Calculated properties

Compound & Symmetry & Method & Result & lab value \\
\hline
Ba$_{3}$Al$_{2}$SnGe & Imm2, no. 44 & DFT (r2SCAN) & per-atom electron population of the occupied Ba(5p) states 6.0; normalized first moment of the occupied Ba 5p projected density of states about E$_{F}$ -14.07 eV; per-atom electron population of the occupied Al(3p) states 2.5; normalized first moment of the occupied Al 3p projected density of states about E$_{F}$ -2.38 eV; per-atom electron population of the occupied Sn(5s) states 1.5; normalized first moment of the occupied Sn 5s projected density of states about E$_{F}$ -7.23 eV & - \\
C$_{8}$H$_{8}$O$_{4}$Zn & P$\bar{1}$, no. 2 & r2SCAN+rVV10 & volume per atom 9.3 Å³/atom & volume 9.98 Å³/atom (293 K, diffraction) \\
La4YTe5 & I4/m & r2SCAN+rVV10 & N(E$_{F}$) with SOC 0.68 per eV per atom & - \\
GaCr$_{2}$V$_{2}$S$_{8}$ & Imm2, no. 44 & DFT (r2SCAN) & average QTAIM charge of Ga 1.33 e; average QTAIM charge of Cr 1.40 e; average QTAIM charge of V 1.55 e; average QTAIM charge of S -0.90 e & - \\